Simulation summary

Compound, Space group, Case, Theory, Remark, Result, measured
Ba4TiO6, I4/mmm, -, r²SCAN, -, E_form -3.08 eV per atom, -
MnNi5Pt6, Cmmm, -, r²SCAN, -, g(EF) 0.88 per eV per atom, -
Nb5Ga3, I4/mcm, -, r²SCAN, -, absorptive part of the interband relative permittivity at 3 eV 18; absorptive part of the interband relative permittivity at 5 eV 9.0, -
AuZn3, P63/mmc, -, r²SCAN, -, Au 5d projected DOS at the Fermi level (states/eV per Au atom) 0.036; Zn 3d projected DOS at the Fermi level (states/eV per Zn atom) 0.004, -
MgCdZnMoO6, R3, -, DD-RSH-CAM, -, calculated band gap Eg 4.33 eV, -
GeBi4Te7, P-3m1, -, BEEF-vdW, -, average volume per atom 35.8 Å³ per atom, -
Cs3UNp2S6, C2/m, -, HSE06, -, calculated minimum direct band gap 0.63 eV, -
La3HfSb5, P63/mcm, -, r²SCAN+rVV10, -, real part of the dielectric function at 633 nm 8.2; Im(ε) at 633 nm 20, -
Ca3Cu2O5, Immm, "Cu 2p core-level photoemission, reference: copper, in space group 225", r²SCAN, "Divalent Cu's line probably comes out about 2 eV too low, so even the shift's sign may be wrong", ΔBE (initial-state contribution) 0.10 eV, -
CuIn4AlO8, F-43m, -, PBEsol, -, net magnetic moment μ 0.02 μB/atom, -
Ca2RhNbO6, P21/c, -, r²SCAN, -, E_hull 0.0 meV per atom; crystal binding energy relative to isolated atoms 5.99 eV per atom; crystallographic density Dx 5.28 g/cm^3, -
cesium metatantalate, R-3, -, MACE-MPA-0 (machine-learned potential), without LO-TO splitting, top zone-centre optical mode 724 cm-1, -
In2Al3P2Sb3, R3m, -, PET-OMat-S (machine-learned potential), -, average volume per atom 28.5 Å³ per atom, -
C14H12N4O5, P-1, -, r²SCAN+rVV10, -, E_form -0.08 eV per atom, -
La3TiSb5, P63/mcm, -, r²SCAN+rVV10, -, phonon cut-off frequency ν_max 224 cm-1; centroid of the phonon DOS 116 cm-1; ΘD from the first moment of the phonon DOS 222 K; largest frequency gap in the phonon band structure 0 cm-1; zero-point energy correction 21.5 meV per atom; specific heat at constant volume at 298 K 0.203 J/(g K), "Debye temperature 223 K (calorimetric, relaxation calorimetry)"
LaRe4GeSi, Amm2, -, r²SCAN, -, "germanium 4s occupation number per atom 1.3; germanium 4s band centre (filled states only, Fermi level at zero) -9.01 eV; germanium 4p occupation number per atom 3.0; germanium 4p band centre (filled states only, Fermi level at zero) -3.18 eV; silicon 3p occupation number per atom 2.9; silicon 3p band centre (filled states only, Fermi level at zero) -3.36 eV", -
PdAu6Zn, I4/mmm, -, r²SCAN, -, mean imaginary dielectric constant ε₂ due to interband transitions at wavelengths of 800 to 2500 nm 14, -
RbCd2BO3Br2, R32, -, PBEsol, -, hole eff. mass (directional harmonic avg.) 2.121 m_e; Voigt–Reuss–Hill shear modulus 7.87 GPa; modulus of elasticity (Hill average) 21.31 GPa; stiffness matrix element C11 55.82 GPa; stiffness matrix element C12 24.42 GPa, -
diterbium trisulfide, Pnma, "native sulfur interstitial, in the growth that favours it most", r²SCAN with HSE06 band edges, further charges may be stable, formation energy for EF in the middle of the band gap 1.57 eV, -
MgInGaO4, Imma, -, r²SCAN + spin-orbit coupling, -, SOC-corrected r2SCAN band gap 2.68 eV, -
LaPd4Si12, Im-3, -, r²SCAN, -, intensity reflection coefficient at 450 nm 57 %; intensity reflection coefficient at 550 nm 53 %; intensity reflection coefficient at 633 nm 53 %; intensity reflection coefficient at 650 nm 53 %, -
NaClO4·H2O, C2/c, -, r²SCAN, without LO-TO splitting, top zone-centre optical mode 3756 cm-1, -
PdCu4Au, F-43m, -, r²SCAN, -, bulk elastic modulus 162 GPa, -
La4O, Pm-3m, -0.8% biaxial strain in the (110) plane, HISS, -, wavenumber of the lowest-lying optical phonon at the Brillouin zone centre (negative if imaginary) 73.87 cm-1, -
Ag4GaAl8, Pm, -, r²SCAN, -, Young's modulus E 60.6 GPa; Poisson ratio 0.38; crystallographic density Dx 5.40 g/cm^3; incompressibility K 79.6 GPa; Pugh ratio (K/G) 3.75, -
cubic LaPt2(111)/orthorhombic As2SO6(001) stack, -, -, r²SCAN+rVV10, -, shortest nearest-neighbor distance across the interface 2.24 Å, -
Nb4ZnC2As, P-6m2, -, r²SCAN, -, modulus of elasticity in shear 114 GPa; Young's modulus E 284 GPa; Poisson ratio 0.24; crystallographic density Dx 7.70 g/cm^3; incompressibility K 181 GPa; AU 0.18, -
Sc4PdGa12, Im-3m, -, r²SCAN, -, elastic modulus c11 167 GPa; elastic modulus c12 57.5 GPa; elastic modulus c44 52.4 GPa, -
KNaS, Pnma, "interstitial H, in the growth that favours it most", r²SCAN with HSE06 band edges, -, "defect formation energy ΔHD,q (q = +1, EF = EV) -0.25 eV; defect formation energy ΔHD,q (q = 0, EF = EV) 1.76 eV; defect formation energy ΔHD,q (q = -1, EF = EV) 4.69 eV", -
ordered Sr0.25Ca0.75O, Pm-3m, -, r²SCAN, -, average volume per atom 14.7 Å³ per atom, -
Sr5In2P6, Pbam, -, r²SCAN+rVV10, -, Pugh ratio (K/G) 1.46; longitudinal wave velocity 4.95 km s⁻¹; vt 2.96 km s⁻¹; Debye velocity 3.28 km s⁻¹; Debye temperature (ΘD) 329 K; minimal lattice thermal conductivity (k_min) 0.69 W/m-K, -
Fe2Co3Ni2, -, "(100)-oriented slab, about 8 Å thick (on the ordered crystal's own axes), with Ru for the outermost Fe", HSE06, -, calculated band gap Eg 0.00 eV, -